Simulation summary

Ba replacing Zr in amorphous zirconium-oxygen (33.3 at.% Zr and 66.7 at.% O) was studied in HSE06 (remark: this method failed its lab check; a learned potential made the glass), where its site-to-site standard deviation of the ε(0/-1) transition level relative to the valence band maximum equals 0.39 eV, its site-to-site standard deviation of the ε(-1/-2) transition level relative to the valence band maximum equals 0.17 eV and its site-to-site standard deviation of the ε(0/-2) transition level relative to the valence band maximum equals 0.19 eV.

Within PET-OMat-S (machine-learned potential), V5Mo2 [R-3m] (on the lattice of Nb5Mo2) is found to have a lowest optical phonon frequency at Γ (imaginary shown as negative) of 98.27 1/cm.

Sc3PtAu2 [P4/mmm] was studied in MACE-MPA-0 (machine-learned potential), where its lowest optical phonon frequency at Γ (imaginary shown as negative) equals 49.75 1/cm.

Mg3Pt12Sn [P4/mmm] was studied in r²SCAN, where its Pt 5d orbital occupancy per atom equals 9.1, its E_F-referenced center of mass of the occupied Pt 5d partial DOS equals -3.31 eV, its Sn 5s orbital occupancy per atom equals 1.5, its E_F-referenced center of mass of the occupied Sn 5s partial DOS equals -7.78 eV, its Sn 5p orbital occupancy per atom equals 2.5 and its E_F-referenced center of mass of the occupied Sn 5p partial DOS equals -5.22 eV.

Ba2YAg5S6 [C2/m] was studied in r2SCAN with spin–orbit coupling, where its intrinsic conductivity per unit relaxation time (σ/τ) at T = 900 K equals 0.00022 ×10¹⁸ per Ω m s.

Within HSE06, Mn₃V₂O₈ [I-4, no. 82] is found to have a theoretical energy band gap of 2.87 eV.

N replacing O complexed with In replacing Hf in baddeleyite-type HfO₂ was studied in HSE06, where its pairing energy (E_F at midgap, positive means attraction) equals -0.21 eV, its pairing energy (E_F at the CBM, positive means attraction) equals -0.21 eV and its pairing energy (neutral pair from neutral constituents, positive means attraction) equals 1.70 eV.

CoTa₂F₁₂ [P-1, no. 2] was studied in r2SCAN+U+rVV10, where its elastic tensor component C45 equals 0.1 GPa, its elastic tensor component C46 equals -1.4 GPa and its elastic tensor component C56 equals -5.1 GPa.

In experiments on InS (orthorhombic, Pnnm) at ambient pressure, the electron mass is 0.4 m_e. Within LDA, InS [P6₃/mmc, no. 194] (pressure: 2 GPa) is found to have an electron effective mass of 0.12 m0.

MgFeF₄ [Cmmm, no. 65] was studied in r2SCAN+U, where its E_above_hull equals 13 meV atom⁻¹ and its ρ equals 3.73 g/cm^3.

C replacing P in AgCu₂PS₄ [Pmn2₁, no. 31] (25% C substitution) was studied in HSE06, where its theoretical E_gap (HOMO-LUMO) equals 0.000 eV.

A random mixed crystal of GdₓY₁₋ₓVO₄ (x = 0.375) [I4₁/amd, no. 141] was studied in r²SCAN, where its cell volume per atom equals 13.5 Å^3/atom.

P-62m Pd2Si(0001) on Fm-3m RbCl(100) was studied in r2SCAN+rVV10, where its minimum interfacial distance equals 2.70 angstrom and its interface dipole equals 1.50 eV.

The (10-10) surface of Mg15Si [P-6m2] (ending in 4 Mg over Mg3Si and, on the other side, ending in 4 Mg over 4 Mg and Mg3Si) was studied in r²SCAN, where its avg. surface energy γ_s equals 0.68 J m⁻² and its mean tensile surface stress τ (in-plane average) equals 0.7 N/m.

CrTi2F9 [C2] was studied in r2SCAN+U, where its site-resolved magnetic moment (Cr) equals 2.38 Bohr magnetons and its site-resolved magnetic moment (Ti) equals -0.70 Bohr magnetons.

Within r²SCAN, La₂Cu₂Ag [P4/mbm, no. 127] (remark: metallic, and in good metals electrons carry most of the heat) is found to have a bulk-to-shear modulus ratio of 4.35, a longitudinal sound velocity of 3.28 km s⁻¹, a shear wave velocity of 1.37 km s⁻¹, a Debye sound velocity v_D of 1.55 km s⁻¹, a Debye temperature (Θ_D) of 162 K and a κ_min of 0.41 W/(m K).

Within vdW-DF2, ZrIr₂Si [Cmcm, no. 63] (-2.25% biaxial (010) strain at constant perpendicular cell length) is found to have a density of electronic states g(E) within roughly 0.2 eV on either side of the Fermi level of 0.546 states/eV per atom.

Within r²SCAN, Na₂SnBrI₃ [I4mm, no. 107] (pressure: 3 GPa) (remark: doubtful: the k-mesh, or the interpolation on it, may be too coarse) is found to have a harmonic mean of the directional hole effective masses of 0.070 m0.

C₅H₁₁NO [P2₁/c, no. 14] was studied in HSE06, where its theoretical E_g^dir equals 6.85 eV and its theoretical SOC-corrected band gap equals 6.82 eV.

Within r²SCAN, LiBa₂AlSi₂ [Ibam, no. 72] is found to have a formation energy from the elements of -0.48 eV atom⁻¹.

Within HSE06, Ba2AmTiO6 [Fm-3m] is found to have a theoretical energy band gap of 2.65 eV.

Within r2SCAN+rVV10 with HSE06 band edges, a vacant C site in C₄H₂Cl₂N₄O₂ [C2/c, no. 15] (8f (0.11, 0.43, 0.12), at equilibrium with the competing phases the host would decompose into) is found to have an energy of defect formation with the Fermi level at the gap centre of 0.90 eV.

Within r2SCAN+rVV10, Cs₄SiTe₄ [P-43n, no. 218] is found to have an rms vibrational amplitude of cesium along a single axis at T = 0 K of 0.053 angstrom, an rms vibrational amplitude of silicon along a single axis at T = 0 K of 0.053 angstrom and an rms vibrational amplitude of tellurium along a single axis at T = 0 K of 0.049 angstrom.

Mg₂RhCu₃ [R-3m, no. 166] was studied in r²SCAN, where its cell volume per atom equals 14.4 Å^3/atom.

Within r2SCAN+rVV10, a Ba₂CaSnS₄(10-1) slab [P2/m, no. 10] (outermost layer BaCaS₂, subsurface S, from the bulk band edges) is found to have a conduction band minimum below the vacuum level of 1.92 eV.

Cs₂NaCoF₆ [C2/m, no. 12] was studied in r2SCAN+U, where its elastic tensor component C11 equals 66.2 GPa, its elastic tensor component C12 equals 26.1 GPa, its elastic tensor component C13 equals 25.1 GPa, its elastic tensor component C22 equals 65.1 GPa, its elastic tensor component C23 equals 24.8 GPa and its elastic tensor component C33 equals 69.6 GPa.

When Mn2FeSn (alloy, P63/mmc) is measured, the saturation moment per atom is 1.045 μB (5 K, neutron powder diffraction). Mn2FeSn [F-43m] was studied in PBEsol+SOC, where its net magnetic moment μ equals 1.99 μB per atom.

Within r2SCAN, with independent particles, Sc₃ZrAu₄ [Im-3m, no. 229] (gap: HSE06, wavelength: 248, period: 100, width: 30, height: 150) is found to have a n (film, λ = 248 nm) of 2.63 and a thin-film extinction coefficient (k) at λ = 248 nm of 1.55.

a-SiCNH (atomic ratio Si:C:N:H = 17:45:23:15, 3.127 g/cc) was studied in r2SCAN+rVV10 (remark: a learned potential made the glass; the glass is under strong stress; the alloy has partly unmixed), where its pressure equals 19.3 GPa.

Within r²SCAN, Sc₃AsP₂ [P-3m1, no. 164] is found to have a partial DOS of Sc 3d states at E_F per eV and Sc atom of 0.13, a partial DOS of As 4s states at E_F per eV and As atom of 0.00, a partial DOS of As 4p states at E_F per eV and As atom of 0.098 and a partial DOS of P 3p states at E_F per eV and P atom of 0.072.

Within r²SCAN, La2RhSn3 [Cm] is found to have a La 5d orbital occupancy per atom of 2.2, an E_F-referenced center of mass of the occupied La 5d partial DOS of -2.02 eV, a La 4f orbital occupancy per atom of 0.2, an E_F-referenced center of mass of the occupied La 4f partial DOS of -1.45 eV, a Rh 4d orbital occupancy per atom of 8.4 and an E_F-referenced center of mass of the occupied Rh 4d partial DOS of -2.25 eV.

SrPd₂Si [Cmcm, no. 63] was studied in r²SCAN, where its distance between the nearest palladium and silicon atoms equals 2.48 angstrom and its distance between the nearest strontium and silicon atoms equals 3.17 angstrom.